DFT results

Crystal & Space group & Case & experiment & Functional & Remark & Result \\
\hline
C₇H₇Cl₂CuN₇ & No. 2 & - & - & r2SCAN+D3(BJ) & - & maximum atom-resolved spin moment 0.613 Bohr magnetons \\
potassium hexafluoroosmate(V) & No. 148 & - & - & BEEF-vdW & - & maximum atom-resolved spin moment 2.224 Bohr magnetons \\
Ba2CrSbO6 & Fm-3m & -0.75% biaxial strain in the (111) plane & - & HSE06 & - & maximum atom-resolved spin moment 2.611 Bohr magnetons; energy relative to the unstrained structure 1.678 meV/atom; average in-plane stress (σxx + σyy)/2 (tensile > 0) -2.795 GPa \\
YRuO₃ & No. 62 & (010) biaxial strain, ε = +1.6% & unstrained YRuO3 (Pnma): ordered moment = 0.33 μB (for Ru, 1.7 K, neutron powder diffraction) & HSE06 & - & maximum atom-resolved spin moment 0.699 Bohr magnetons; energy relative to the unstrained structure 6.966 meV/atom; average in-plane stress (σxx + σyy)/2 (tensile > 0) 6.078 GPa \\
MoO2 & Fm-3m & - & - & HSE06 & - & maximum atom-resolved spin moment 1.846 Bohr magnetons \\
Rb₂OsF₆(110) slab & No. 225 & film 12.2 angstroms in thickness & - & r2SCAN+D3(BJ)-ATM & - & maximum atom-resolved spin moment 1.192 Bohr magnetons \\
LiFeAl₂O₆ & No. 12 & - & - & N12 & not the ground state & maximum atom-resolved spin moment 2.245 Bohr magnetons \\
Y₂CoAgO₆ & No. 148 & at the lattice parameters of Y₂CoCuO₆ & - & PBEsol & doubtful & maximum atom-resolved spin moment 0.722 Bohr magnetons \\
Sc2CrAuC & P4/mmm & at 4 GPa & - & HSE12s & doubtful: differences from other cells or methods may come from unequal k-meshes, smearings or other settings & maximum atom-resolved spin moment 2.804 Bohr magnetons \\
LiVBr₄ & No. 10 & UUD spin structure & - & LDA & - & maximum atom-resolved spin moment 1.690 Bohr magnetons; relative energy (FM start = 0) 15.80 meV per V atom \\
Mg₂MnPN₄ & No. 42 & - & - & MS-B86bl & - & maximum atom-resolved spin moment 3.548 Bohr magnetons \\
copper(II) metasilicate & No. 51 & - & - & HSE06+D3(BJ) & not the ground state & maximum atom-resolved spin moment 0.752 Bohr magnetons \\
MnAl₂Te₄ & No. 121 & applied [001]–[110] shear of +3.38% & - & mTASK & - & maximum atom-resolved spin moment 4.588 Bohr magnetons \\
AgNi₂VS₄ & No. 111 & +2.4% [110] uniaxial strain, lateral dimensions fixed & - & HSE06 & - & maximum atom-resolved spin moment 0.968 Bohr magnetons; energy relative to the unstrained structure 2.363 meV/atom; uniaxial stress (+ tensile, − compressive) 1.405 GPa \\
Ba₆Ni₅O₁₅ & No. 155 & - & - & PBEsol & - & maximum atom-resolved spin moment 1.532 Bohr magnetons \\